NaC3O3N3H3Cl [P63/mmc] by r²SCAN → volume 12 Å³/atom [experiment: volume = 11.62 Å³/atom (298 K, diffraction)]
hexagonal sodium antimonide, external pressure of 4 GPa by WC → volume 25 Å³/atom [experiment: Na3Sb (P63/mmc) at ambient pressure: volume = 29.48 Å³/atom (diffraction)]